{"formula": "Tl3Br7Cl", "sg": "Cm", "xc": "r2SCAN+rVV10", "atomic volume [Å^3/atom]": 32.1}
{"formula": "C8H6O4S2W", "sg": "P-1", "lab value": "volume 13.60 Å³/atom (100 K, diffraction)", "xc": "r2SCAN+D3(BJ)", "atomic volume [Å^3/atom]": 13.2}
{"formula": "α-LiMgP", "xc": "PET-OMAD-S (machine-learned potential)", "atomic volume [Å^3/atom]": 17.7}
{"formula": "L21 Ni2TiIn", "xc": "rVV10", "atomic volume [Å^3/atom]": 14.6}
{"formula": "MnCo", "sg": "Pm-3m", "xc": "HISS", "remark": "doubtful", "atomic volume [Å^3/atom]": 15.3}
{"formula": "Nb5Ni", "sg": "Cmmm", "case": "under 15 GPa pressure", "lab value": "Nb5Ni (Fd-3m) at ambient pressure: volume 16.44 Å³/atom (diffraction)", "xc": "DFT-PBEsol", "atomic volume [Å^3/atom]": 15.3}
{"formula": "ZrCuGa", "sg": "F-43m", "xc": "DFT-r2SCAN", "atomic volume [Å^3/atom]": 17.6}
{"formula": "KV3O7", "sg": "Pmmn", "xc": "DFT-r2SCAN", "atomic volume [Å^3/atom]": 14.5}
{"formula": "Co3Ni3Ir", "sg": "P63/m", "xc": "DFT-r2SCAN", "atomic volume [Å^3/atom]": 11.3}
{"formula": "ordered Hg0.25Cd0.75S0.75Te0.25", "sg": "R3m", "xc": "SOGGA", "atomic volume [Å^3/atom]": 26.8}
{"formula": "Sr2Pd3Ag4", "sg": "Fmmm", "xc": "DFT-r2SCAN", "atomic volume [Å^3/atom]": 20.4}
{"formula": "Na2SrVO(PO4)2", "sg": "Pnma", "lab value": "volume 12.05 Å³/atom (diffraction)", "xc": "r2SCAN+U", "atomic volume [Å^3/atom]": 12.0}
{"formula": "YGaAl4", "sg": "Immm", "xc": "DFT-r2SCAN", "atomic volume [Å^3/atom]": 18.9}
{"formula": "KNF5", "sg": "P-1", "xc": "DFT-r2SCAN", "atomic volume [Å^3/atom]": 17.3}
{"formula": "ordered PtGe0.5Sn0.5", "sg": "Pmmn", "xc": "DFT-r2SCAN", "atomic volume [Å^3/atom]": 18.7}
{"formula": "lanthanum oxytelluride", "sg": "P-3m1", "lab value": "La2O2Te (I4/mmm): volume 22.26 Å³/atom (diffraction)", "xc": "DFT-r2SCAN", "atomic volume [Å^3/atom]": 22.7}
{"formula": "ScHfIrPd", "sg": "F-43m", "xc": "DFT-r2SCAN", "atomic volume [Å^3/atom]": 17.5}
{"formula": "titanium dioxide-II", "case": "-0.5% equibiaxial strain in (001)", "lab value": "unstrained TiO2 (P42/mnm): volume 10.40 Å³/atom (diffraction)", "xc": "GFN1-xTB (tight binding)", "atomic volume [Å^3/atom]": 9.1}
{"formula": "LiZrIrSi", "sg": "F-43m", "xc": "DFT (LDA)", "atomic volume [Å^3/atom]": 14.3}
{"formula": "HfTi5In4", "sg": "P4/mmm", "xc": "DFT-r2SCAN", "atomic volume [Å^3/atom]": 19.4}
{"formula": "bismuth oxide", "sg": "Pbcn", "lab value": "Bi2O3 (P-421c): volume 16.91 Å³/atom (diffraction)", "xc": "DFT-HSE06", "atomic volume [Å^3/atom]": 18.5}
{"formula": "Mn8Co10NiPd", "sg": "I4/mmm", "xc": "MACE-MPA-0 (machine-learned potential)", "atomic volume [Å^3/atom]": 11.9}
{"formula": "Ta2NbPt", "sg": "P42/mmc", "xc": "DFT-r2SCAN", "atomic volume [Å^3/atom]": 17.2}
{"formula": "Ag2HgSnS4", "sg": "I-42m", "case": "+1% [001] uniaxial strain", "xc": "DFT-r2SCAN", "atomic volume [Å^3/atom]": 24.8}
{"formula": "LiFeGe2O6", "sg": "C2/c", "lab value": "LiFeGe2O6 (P21/c): volume 11.13 Å³/atom (diffraction)", "xc": "r2SCAN+U", "atomic volume [Å^3/atom]": 11.4}
{"formula": "KMoBr6", "sg": "R-3m", "xc": "DFT-PBEsol", "atomic volume [Å^3/atom]": 30.7}
{"formula": "HgPuV2O8", "sg": "C2/m", "xc": "r2SCAN+U", "atomic volume [Å^3/atom]": 16.9}
{"formula": "Sr2MgH4F2", "sg": "C2/m", "xc": "DFT-r2SCAN", "atomic volume [Å^3/atom]": 14.6}
{"formula": "C10H15Cl", "sg": "P-1", "xc": "r2SCAN+rVV10", "atomic volume [Å^3/atom]": 7.9}
{"formula": "Tl3IBr2", "sg": "Immm", "xc": "SevenNet-l3i5 (machine-learned potential)", "atomic volume [Å^3/atom]": 40.6}
{"formula": "Fe3CoNi6", "sg": "P21/m", "xc": "MEAM (force field)", "atomic volume [Å^3/atom]": 11.3}
{"formula": "AlInAsBi", "sg": "Pmm2", "xc": "PET-MAD-S 1.6 (machine-learned potential)", "atomic volume [Å^3/atom]": 30.0}